Calculated properties

When delafossite CoO$_2$Pd in No. 166 is calculated with PBE, the aggregate shear modulus is 85.6 GPa, the tensile modulus (isotropic) is 225 GPa, the isotropic transverse contraction ratio is 0.315, the elastic constant C$_{11}$ is 305 GPa, the elastic constant C$_{12}$ is 116 GPa and the elastic constant C$_{13}$ is 131 GPa.

When rock-salt BaSe is calculated with optB86b-vdW, the aggregate shear modulus is 22.6 GPa, the tensile modulus (isotropic) is 56.9 GPa, the isotropic transverse contraction ratio is 0.261, the elastic constant C$_{11}$ is 93.9 GPa, the elastic constant C$_{12}$ is 12.6 GPa and the elastic constant C$_{13}$ is 12.6 GPa.

When B2 ClCs is calculated with B3LYP, the aggregate shear modulus is 6.58 GPa, the tensile modulus (isotropic) is 17.1 GPa, the isotropic transverse contraction ratio is 0.296, the elastic constant C$_{11}$ is 31.6 GPa, the elastic constant C$_{12}$ is 5.1 GPa and the elastic constant C$_{13}$ is 5.1 GPa. In experiments on it, the shear modulus is 10 GPa (cubic, 293 K, polycrystal average from single-crystal data), the Young's modulus is 25 GPa, the Poisson's ratio is 0.27, the C11 is 36.44 GPa (single crystal, 298 K) and the C12 is 8.82 GPa (ClCs type, single crystal, 298 K, adiabatic).

When Nb$_4$AlC$_3$ (niobium aluminum carbide) in No. 194 is calculated with optB86b-vdW, the aggregate shear modulus is 150 GPa, the tensile modulus (isotropic) is 367 GPa, the isotropic transverse contraction ratio is 0.225, the elastic constant C$_{11}$ is 432 GPa, the elastic constant C$_{12}$ is 128 GPa and the elastic constant C$_{13}$ is 135 GPa. In experiments on it, the shear modulus is 127 GPa (413 MAX phase), the Young's modulus is 306 GPa and the Poisson's ratio is 0.2 (413 MAX phase).

When andradite garnet Ca$_3$Fe$_2$O$_{12}$Si$_3$ is calculated with HSE06, the aggregate shear modulus is 87.4 GPa, the tensile modulus (isotropic) is 220 GPa, the isotropic transverse contraction ratio is 0.260, the elastic constant C$_{11}$ is 281 GPa, the elastic constant C$_{12}$ is 88.9 GPa and the elastic constant C$_{13}$ is 88.9 GPa. Experiment gives it a shear modulus of 90 GPa (andradite garnet), a C11 of 289 GPa (andradite, garnet, single crystal, 298 K, 96 mol% andradite) and a C12 of 92 GPa (andradite, garnet, single crystal, 298 K, 96 mol% andradite).

When the Zr-Al compound Zr$_3$Al in No. 221 is calculated with optB86b-vdW, the aggregate shear modulus is 57.3 GPa, the tensile modulus (isotropic) is 145 GPa, the isotropic transverse contraction ratio is 0.268, the elastic constant C$_{11}$ is 153 GPa, the elastic constant C$_{12}$ is 79.8 GPa and the elastic constant C$_{13}$ is 79.8 GPa. Measurements on it find a Young's modulus of 135 GPa (L1_2).

We ran vdW-DF-cx on Cs$_2$O$_{12}$TeW$_3$ in No. 173 and found that its aggregate shear modulus is 32.4 GPa, its tensile modulus (isotropic) is 81.7 GPa, its isotropic transverse contraction ratio is 0.263, its elastic constant C$_{11}$ is 163 GPa, its elastic constant C$_{12}$ is 60.3 GPa and its elastic constant C$_{13}$ is 29.7 GPa.

When awaruite (FeNi$_3$) is calculated with BLYP, the aggregate shear modulus is 76.9 GPa, the tensile modulus (isotropic) is 200 GPa, the isotropic transverse contraction ratio is 0.303, the elastic constant C$_{11}$ is 239 GPa, the elastic constant C$_{12}$ is 135 GPa and the elastic constant C$_{13}$ is 135 GPa. As measured, it has a C11 of 246 GPa (298 K) and a C12 of 148 GPa (298 K).

We ran BLYP on AlB2-type B$_2$V and found that its aggregate shear modulus is 213 GPa, its tensile modulus (isotropic) is 501 GPa, its isotropic transverse contraction ratio is 0.179, its elastic constant C$_{11}$ is 632 GPa, its elastic constant C$_{12}$ is 114 GPa and its elastic constant C$_{13}$ is 113 GPa. When it is measured, the Young's modulus is 510 GPa.

We ran rVV10 on cubic CaF$_3$Rb and found that its aggregate shear modulus is 28.8 GPa, its tensile modulus (isotropic) is 73.3 GPa, its isotropic transverse contraction ratio is 0.274, its elastic constant C$_{11}$ is 118 GPa, its elastic constant C$_{12}$ is 21.8 GPa and its elastic constant C$_{13}$ is 21.8 GPa. Experimentally, it has a shear modulus of 27.28 GPa (cubic perovskite, 298 K, Hill average of measured single-crystal elastic constants, ultrasonic pulse) and a Poisson's ratio of 0.27 (perovskite, 298 K, Hill average of measured single-crystal constants, ultrasonic pulse).

We ran revTPSS on cubic perovskite KO$_3$Ta and found that its aggregate shear modulus is 129 GPa, its tensile modulus (isotropic) is 318 GPa, its isotropic transverse contraction ratio is 0.235, its elastic constant C$_{11}$ is 448 GPa, its elastic constant C$_{12}$ is 76.0 GPa and its elastic constant C$_{13}$ is 76.0 GPa. Measurements on it find a shear modulus of 124 GPa, a Young's modulus of 316 GPa, a Poisson's ratio of 0.27, a C11 of 431 GPa (cubic, single crystal, 298 K) and a C12 of 102.7 GPa (cubic perovskite, single crystal, Brillouin scattering).